Q: What does r2SCAN meta-GGA give for Ga4P3Sb (space group R3m)?
A: The theoretical min. direct gap is 0.179 eV.

Q: What does a learned potential give for amorphous La56Si24Al20 oxide?
A: The dens. is 4.894 g/cc, the number density (ρN) is 66.665 atoms/nm³ and the average cation coordination is 5.788.

Task: estimate the r2SCAN meta-GGA result for the (100) surface of BaZrGeO5 (space group C2/c) (ending in O over O and BaZrGeO, from the bulk band edges).
Answer: surface electron affinity χ 2.2 eV

Task: estimate the r2SCAN+U result for Li3Co2GaO6 (space group P-3m1).
Answer: formation enthalpy -1.9 eV atom⁻¹

Task: estimate the r2SCAN+DMFT at 600 K with J = 0.57 eV and a fixed double counting, paramagnetic result for Ti3FeAs2 (space group P21/m) (j: 0.57, double counting: fixed, bands: r2scan, kelvin: 600).
Answer: theoretical paramagnetic-phase band gap from dynamical mean-field theory 0.0 eV, max. long-lived local moment mz (DMFT, PM phase) 1.16 Bohr magnetons and largest DMFT instantaneous on-site magnetic moment (z component) 1.942 Bohr magnetons

Task: estimate the HSE06 hybrid DFT result for Sc4Cu3 intermetallic (space group R-3m) (same cell size and shape as Sc4Ir3).
Answer: theoretical Eg 0.0 eV

Q: What does r2SCAN+rVV10 give for Eu4OCl6 (space group P63mc)?
A: The upper bound on the polarization switching barrier is 114 meV/atom, the upper bound to the double-well depth of the polar distortion is 114 meV/atom, the upper limit on the intrinsic ferroelectric switching field Esw is 261 MV/cm and the energy of the nonpolar reference structure relative to the polar phase is 114 meV/atom.

Task: estimate the r2SCAN+rVV10 with HSE06 band edges result for hexagonal scandium diboride (10-11) on cubic calcium oxide (100) (remark: this method failed a lab check: a barrier's change between two metals on one substrate).
Answer: n-type SBH 1.97 eV and p-type SBH 3.34 eV

Q: What does HISS give for HfPt2S3Se3 (space group P3m1)?
A: The theoretical min. direct gap is 1.849 eV.

Task: estimate the r2SCAN with HSE06 band edges result for an interstitial Ag atom in 3C-SiC (space group F-43m) (remark: further charges may be stable).
Answer: (+1/0) charge transition level below the CBM 0.04 eV

Task: estimate the EAM (force field) result for ZrPdAg intermetallic (space group P63/mmc).
Answer: shear modulus (VRH average) 21.93 GPa, Hill-averaged Young's modulus 62.60 GPa, elastic stiffness constant C11 195.3 GPa, elastic stiffness constant C12 153.3 GPa, elastic stiffness constant C13 85.28 GPa and elastic stiffness constant C33 256.2 GPa

Task: estimate the r2SCAN meta-GGA result for Y5Pt3 intermetallic (space group P63/mcm).
Answer: formation enthalpy -1.0 eV atom⁻¹

Q: What does r2SCAN meta-GGA give for Y6PdSe2S3 (space group C2/m)?
A: The Y 4d PDOS at EF (states/eV/Y atom) is 0.71, the Pd 4d PDOS at EF (states/eV/Pd atom) is 0.13, the Se 4p PDOS at EF (states/eV/Se atom) is 0.078 and the S 3p PDOS at EF (states/eV/S atom) is 0.076.

Task: estimate the r2SCAN meta-GGA result for TaPd3Zn2 intermetallic (space group P4/mmm).
Answer: D(EF) 0.37 per eV per atom

Q: What does HSE06 + spin-orbit coupling give for electrons in LiGaAs2O7 (space group C2)?
A: The (S²σ/τ)_max at T = 300 K is 2.6 ×10¹⁰ W/(m K² s), the (S²σ/τ)_max at T = 600 K is 7.2 ×10¹⁰ W/(m K² s) and the (S²σ/τ)_max at T = 900 K is 13 ×10¹⁰ W/(m K² s).

Q: What does r2SCAN meta-GGA give for In6Al7 (space group R-3m)?
A: The average Bader volume of In is 24.2 Å³ and the average Bader volume of Al is 18.1 Å³.

Q: What does r2SCAN+rVV10 give for K2PtICl3 (space group Amm2)?
A: The DOS effective mass md* of the conduction band is 1.0 m0, the conduction band effective density of states Nc at 300 K is 2.5e+19 cm⁻³, the energy distance from the lowest conduction band to the next is 3.25 eV, the hole effective mass mh* is 1.8 m0, the valence band DOS mass is 6.4 m0 and the effective density of states in the valence band at 300 K is 4.1e+20 cm⁻³.

Task: estimate the DFT (PBEsol) result for Ca6S5Te (space group C2/m).
Answer: min. optical phonon freq. at Γ (imag. as negative) 99.80 cm^-1, average ε∞ 5.545 and mean long-wavelength refractive index 2.355

Task: estimate the r2SCAN + spin-orbit coupling result for holes in orthorhombic-I ZrO2 (space group Pbca).
Answer: (S²σ/τ)_max at T = 300 K 13 ×10¹⁰ W/(m K² s), (S²σ/τ)_max at T = 600 K 24 ×10¹⁰ W/(m K² s) and (S²σ/τ)_max at T = 900 K 32 ×10¹⁰ W/(m K² s)

Task: estimate the r2SCAN meta-GGA result for Ca6MgZn5 intermetallic (space group Cmmm).
Answer: R at λ = 450 nm 59 %, R at λ = 550 nm 55 %, R at λ = 633 nm 50 % and R at λ = 650 nm 49 %

Task: estimate the DD-r2SCANH result for LiGaO2 (lithium gallium oxide) (space group I-42d).
Answer: theoretical min. direct gap 6.592 eV
Experimentally, LiGaO2 (Pna21) has a band gap of 5.6 eV (powder, optical band gap).

Q: What does HSE06 hybrid DFT give for interstitial Cu in amorphous Si4O5N2 (mean over sites) (remark: this method failed its lab check in oxides; a learned potential made the glass; HSE06 spreads holes too much in silica; often metastable)?
A: The (+2/+1) charge transition level above the VBM is -0.32 eV and the (+2/+1) charge transition level below the CBM is 5.77 eV.

Q: What does r2SCAN+U give for V4OF11 (space group P1)?
A: The energy above the convex hull is 1 meV/atom and the crystallographic density Dx is 3.56 g/cc.

Task: estimate the r2SCAN with HSE06 band edges result for a missing O atom in LaV3O9 (lanthanum vanadium oxide) (space group P21/m) (2e position (0.07, 0.25, 0.35), grown under conditions most conducive to this defect) (remark: further charges may be stable).
Answer: formation energy (charge +2, Fermi level at VBM) -3.31 eV, formation energy (charge +1, Fermi level at VBM) -0.82 eV and formation energy (charge 0, Fermi level at VBM) 2.75 eV